DFT results

monoclinic HfO2 (P21/c), Si on Hf's site next to Sr on Hf's site | HSE06 (remark: the host may rearrange around Si_Hf–Sr_Hf(+1); a lower state of Si_Hf–Sr_Hf(+1) may be missing; shallow levels aren't counted) | highest stable charge state: 1 e
Hf2O (Pnnm, No. 58) | r²SCAN | partial DOS of Hf 5d states at EF per eV and Hf atom: 0.31 | partial DOS of O 2p states at EF per eV and O atom: 0.035
B1 PbS, F interstitial | a hydrogen-like model (on r2SCAN+rVV10's band mass) (remark: a hydrogen-like estimate) | acceptor energy level EA measured from the top of the valence band: 0.00 eV | depth of the deepest CTL from the closest band edge: 0.00 eV
Ir (P63/mmc, No. 194), (0001)-oriented surface, d_slab = 11.1 Å | r²SCAN | calculated Eg: 0.00 eV; vs experiment: bulk Ir (Fm-3m): band gap 0 eV (a metal, no gap)
W3MoSe4S4 (P3m1) | r2SCAN+rVV10 and r2SCAN | piezoelectric stress coefficient e33 maximized over crystal orientation: 0.05 C m⁻² | maximum longitudinal piezoelectric strain constant: 0.3 pC/N | max. piezo charge constant d (shear mode): 0.5 pC/N | abs(dh): 0.0 pC/N | highest longitudinal piezoelectric coefficient g: 2.0 mV m/N | largest squared thickness coupling factor: 0.0 %
Cs2PtSn3 (P-62m, No. 189) | r2SCAN+rVV10 | calculated Eg: 0.00 eV
MnAl0.25Ir0.75 (P4/mmm), random alloy | r²SCAN | site-averaged size of the atomic-sphere spin moment on manganese: 3.56 Bohr magnetons
ScCo3GeC (P6/mmm, No. 191) | r²SCAN | volume per atom: 11.5 Å³ per atom
Sr2MnGaO5 (Fmmm) | r2SCAN+U | Vzz(Sr): -6.69 ×10²¹ V/m² | η of the EFG at Sr: 0.23 | Sr quadrupolar coupling constant CQ (absolute value): 49.3 MHz | maximum strontium nuclear quadrupole resonance (NQR) frequency: 8.18 MHz | Vzz(Mn): 1.25 ×10²¹ V/m² | η of the EFG at Mn: 0.64
Sr3CoRu2O9 (P-3m1, No. 164), 99Ru nuclear gamma resonance (NGR) spectrum | r²SCAN | Ru IS vs. Ru metal: 0.01 mm/s | quadrupole coupling eQV_zz at the Ru site: -0.07 mm/s | Vzz(Ru): -0.86 ×10²¹ V/m² | η of the EFG at Ru: 0.58
In3GaN4 (I-42m, No. 121) | r²SCAN | stiffness matrix element C33: 197.9 GPa | stiffness matrix element C44: 98.34 GPa | Poisson's ratio (Voigt–Reuss–Hill average): 0.310 | empirical Vickers hardness estimate: 9.934 GPa | polycrystalline longitudinal sound velocity: 5.952 km/s | polycrystalline transverse sound velocity: 3.125 km/s
Rb3Pa2PuO9 (P-3m1, No. 164) | HSE06 | calculated Eg^dir: 2.88 eV
V3O6(AsO4) (P-4m2, No. 115) | r2SCAN+rVV10 | dNN(V–O): 1.58 Å | dNN(As–O): 1.69 Å
V2AsN (P63/mmc) | r²SCAN (remark: The state that began with all its spins parallel has moments of quite other sizes, and lies 43 meV per spin above this order in r2SCAN, which is far less than in the model. So its spins don't follow the model, and none of these values can be relied on) | average spin moment ms per V site including the moments it induces: 1.2 Bohr magnetons
YRuPdSi2 (I-4m2, No. 119) | r²SCAN | imaginary part of the dielectric constant due to interband transitions at 0.5 eV: 43 | imaginary part of the dielectric constant due to interband transitions at 0.75 eV: 36 | imaginary part of the dielectric constant due to interband transitions at 1 eV: 34 | imaginary part of the dielectric constant due to interband transitions at 1.25 eV: 26 | imaginary part of the dielectric constant due to interband transitions at 1.5 eV: 24 | imaginary part of the dielectric constant due to interband transitions at 2 eV: 19
Rb3CeBi2Se6 (C2/m, No. 12) | r2SCAN+rVV10 | formation energy relative to the convex hull: 0.0 meV per atom | atomisation energy per atom: 3.63 eV per atom | ρ: 5.56 g/cc | formation energy with SOC: -1.232 eV per atom